HSE06 run on K₂B₂ZrO₆ in R3̄m finished: unit-cell edge length a = 5.292 Å, unit-cell edge length c = 17.78 Å, D_calc = 3.315 g/cm³, nearest-neighbor distance averaged over all atoms = 1.702 Å; vs lab value: a = 5.283, c = 17.518 Å (diffraction structure determination)
PBEsol+DMFT run on SrRu2Ga5 in Immm finished: largest long-lived d-shell local moment in the paramagnetic state = 0.089 μ_B, maximum equal-time d-shell moment = 1.431 μ_B, m*/m_band = 1.093
r2SCAN run on Rh₄Ce₄Si₃ in C2/c finished: number of 3p electrons per silicon atom in filled states = 2.8, centre of gravity of the occupied Si 3p states with respect to the Fermi energy = -2.97 eV
r2SCAN+DMFT at 600 K with a fixed double counting run on Ru₈VTi₃Ge₃Si in Pm3̄m, double counting: fixed, bands: r2scan, kelvin: 600 finished: magnetic-ion character at the poorer band edge in DMFT, set to 0 if gapless or if a wide band determines the gap = 0.00 %
r2SCAN run on Mg2Ag5Ga in Pbam finished: ⟨V_Bader⟩(Mg) = 6.0 Å³, ⟨V_Bader⟩(Ag) = 21.6 Å³, ⟨V_Bader⟩(Ga) = 18.2 Å³
MACE-MPA-0 (machine-learned potential) run on HfTa2VC3 in R3m finished: incompressibility = 255 GPa
r2SCAN run on Pt₂Rh₆W in C2/m finished: N(E_F) including spin-orbit coupling = 0.95 per eV per atom, SOC-corrected cohesive energy = 5.65 eV atom⁻¹
r2SCAN run on ordered Mg₁.₅Zn₄.₅Au in Immm finished: ħω_p (intraband, unscreened) = 6.28 eV, minimum principal-axis bare plasma energy ħω_p,min = 5.94 eV, energy of the lowest-lying plasmon = 11.97 eV, plasmonic figure of merit −ε′/ε″ at 633 nm = 0.95, opaque-surface solar absorptance α_sol = 22 %, luminous transmittance of a 10 nm thick film = 19 %
r2SCAN+U run on CrPb₂SrF₈ in P1̄ finished: size of the spin moment per chromium atom with spin-orbit interaction included = 3.06 μ_B, net spin moment with SOC = 4.00 μB per formula unit
r2SCAN run on MgZrB₂O₆ in R3̄ finished: highest lattice vibrational frequency = 1396 cm-1, frequency of the highest longitudinal optical (LO) mode at the Γ point = 1396 cm-1, average phonon frequency ⟨ω⟩ = 537 cm-1, Debye temperature θ_D from the average phonon frequency = 1030 K, largest phonon DOS gap = 263 cm-1, ZPE = 99.8 meV per atom
PBEsol run on BiTa₂K₃O₉ in P3̄m1 finished: lowest zone-center optical phonon frequency (negative if imaginary) = 130.3 cm-1, average high-frequency dielectric constant = 5.537, orientationally averaged refractive index in the long-wavelength limit = 2.353
r2SCAN run on SnGaSr₂ in P2₁/m finished: ħω_p (intraband, unscreened) = 2.17 eV, minimum principal-axis bare plasma energy ħω_p,min = 1.18 eV, energy of the lowest-lying plasmon = 11.14 eV, opaque-surface solar absorptance α_sol = 57 %, luminous transmittance of a 10 nm thick film = 28 %, spectral extent of optical hyperbolicity = 0.23 eV
r2SCAN run on GaRu₄Ta₃ in P4/mmm finished: bulk resistivity times mean free path along the axis where the product is largest = 12.5 ×10⁻¹⁶ Ω m²
r2SCAN run on Ti2CN in R-3m finished: formation energy = -1.50 eV atom⁻¹
r2SCAN run on ZnFeHf₂ in P4/mmm finished: net spin moment = 0.08 Bohr magnetons per atom
r2SCAN+rVV10 run on interface between Os(0001) and La-terminated La₂SiO₅(010) (remark: this method failed a lab check: a work of adhesion's change between two substrates) finished: ideal work of separation (W_sep) = 1.11 J m⁻², W_ad (capped at 2γ_metal) = 1.11 J m⁻², contact angle = 134 deg
HSE06 run on SnGeSi in P1̄ finished: computed band gap E_g = 0.50 eV
r2SCAN run on Ba3Rh(CN)3 in P63/m finished: compressive thermal stress along a per unit temperature rise in a fixed cell at room temperature = 1.4 MPa/K, thermal pressure coefficient along the b axis at room temperature = 1.4 MPa/K, c-axis thermal pressure coefficient at room temperature = 2.2 MPa/K
LDA run on CuAg₃Br₈ in R3̄m, under 2 GPa pressure finished: density of states within about 0.4 eV of the Fermi energy = 0.748 states/eV per atom
r2SCAN run on La13Gd3O24 in C2 finished: electron DOS effective mass = 0.59 m₀, effective density of states at the conduction band edge at room temperature = 1.2e+19 per cm³, energy difference from the first conduction band to the next with the same spin = 0.32 eV, spin splitting between the conduction band edges = 0.02 eV, valence-band hole effective mass = 9.0 m₀, m_h* (DOS) = 7.2 m₀
r2SCAN+U run on Fe₂CsP₅O₁₆ in Pc finished: highest spin moment in any atom-centred sphere = 4.05 μ_B, average spin splitting in the highest 1 eV of occupied states = 0.011 eV, average spin splitting within 1 eV above the conduction band minimum = 0.00 eV, min E(other magnetic orders) − min E(altermagnetic orders) = 1.5 meV per magnetic atom
r2SCAN run on GaZr₄C₃ in P6₃/mmc finished: ε_1 at 633 nm = 1.9, absorptive part ε_2 of the complex permittivity for 633 nm light = 18
HSE06 run on V₂O₅ in C2/c finished: computed E_g^dir = 2.98 eV; vs lab value: V2O5 (Pmmn): smallest direct gap 2.3 eV (powder, diffuse reflectance)
r2SCAN+rVV10 run on PbO in Imm2 finished: ⟨q_Bader⟩(Pb) = 1.22 e, ⟨q_Bader⟩(O) = -1.22 e